Task: estimate the r²SCAN+rVV10 result for Sc2ZrO5 in P21/c (no spin).
Answer: ρ 4.57 g cm⁻³ and cohesion energy 7.37 eV atom⁻¹

Task: estimate the HSE06 with spin–orbit coupling result for electron transport in barium tetrafluoroborate in #12.
Answer: peak relaxation-time-normalized power factor at 300 K 4.1 ×10¹⁰ W/(m K² s), peak relaxation-time-normalized power factor at 600 K 12 ×10¹⁰ W/(m K² s) and peak relaxation-time-normalized power factor at 900 K 22 ×10¹⁰ W/(m K² s)

Task: estimate the r²SCAN with spin–orbit coupling result for electron transport in Cu2HgGeTeS3 in #8 (remark: The undoped crystal's own electrons and holes change the coefficient by 10 μV/K or more up to 10¹⁹ per cm³ at 600 K and up to 10¹⁹ at 900 K, and the second set's often at heavier doping and lower temperature too. Those values hang on the gap, and on giving electrons and holes the same relaxation time. r2SCAN usually makes a gap too narrow. HSE06 gives these bands a gap of 0.80 eV).
Answer: thermopower S with 1e+18 carriers/cm³ at 900 K -112 uV/K, thermopower S with 1e+19 carriers/cm³ at 900 K -143 uV/K and thermopower S with 1e+20 carriers/cm³ at 900 K -129 uV/K

Measurements on ZrCoSb (F-43m) find a bulk modulus of 135 GPa.
Q: What does vdW-DF2 give for half-Heusler ZrCoSb in #216?
A: The bulk modulus is 110 GPa.